{"compound": "ThCu2Na2Se4", "space_group": "C2/m, no. 12", "method": "r2SCAN shifted to the HSE06 gap", "refractive index in the long-wavelength limit": 2.56, "optical dielectric constant": 6.53, "refractive index at 589 nm": 2.87, "optical birefringence (λ → ∞)": 0.181, "589 nm birefringence": 0.285, "lowest photon energy with direct absorption coefficient α_dir ≥ 1 μm⁻¹ [eV]": 2.14}
{"compound": "TaLaCa2O6", "space_group": "R-3, no. 148", "system": "(0001) biaxial strain, ε = -1.6%", "method": "DFT (PBEsol)", "lowest Γ-point phonon frequency excluding acoustic modes (imaginary reported as negative) [cm-1]": 116.5, "average ε∞": 4.437, "n_avg (long-wavelength limit, mean over directions)": 2.106, "birefringence (ne − no)": 0.010}
{"compound": "CaPtO3", "space_group": "Cmcm", "method": "r2SCAN meta-GGA", "bulk modulus [GPa]": 170}
{"compound": "KNa2ZrF8", "space_group": "P2/m", "method": "r2SCAN meta-GGA", "electric field gradient Vzz at K [×10²¹ V/m²]": 3.00, "K-site field-gradient asymmetry parameter": 0.07, "K quadrupolar coupling magnitude [MHz]": 4.37, "highest zero-field quadrupole resonance frequency of the K nuclei [MHz]": 2.19, "electric field gradient Vzz at Na [×10²¹ V/m²]": -1.07, "Na-site field-gradient asymmetry parameter": 0.81}
{"compound": "n = 3 Ruddlesden–Popper Ti3Sr4O10", "method": "r2SCAN meta-GGA", "calculated energy band gap [eV]": 2.3, "experiment": "Ti3Sr4O10 (I4/mmm): band gap 3.39 eV (film, 49.3 nm, in the basal plane, ellipsometry and reflectivity)"}
{"compound": "Mo3Sc2O12", "space_group": "Pbcn, no. 60", "system": "substitutional chlorine impurity at the oxygen site, 8d (0.17, 0.36, 0.2), at the defect's most favourable chemical potentials", "method": "r2SCAN with HSE06 band edges", "remark": "further charges may be stable", "formation energy (charge +1, Fermi level at VBM) [eV]": -2.31, "formation energy (charge 0, Fermi level at VBM) [eV]": 1.60}
{"compound": "Al3Ir2Y", "space_group": "P6/mmm, no. 191", "method": "r2SCAN meta-GGA", "elastic constant C11 [GPa]": 245, "elastic constant C12 [GPa]": 87.1, "elastic constant C13 [GPa]": 100, "elastic constant C33 [GPa]": 353, "elastic constant C44 [GPa]": 80.7}
{"compound": "A15 AuNb3", "system": "under biaxial strain of +1% in the (110) plane, other dimensions fixed", "method": "r2SCAN meta-GGA", "remark": "without LO-TO splitting", "top zone-centre optical mode [cm-1]": 204}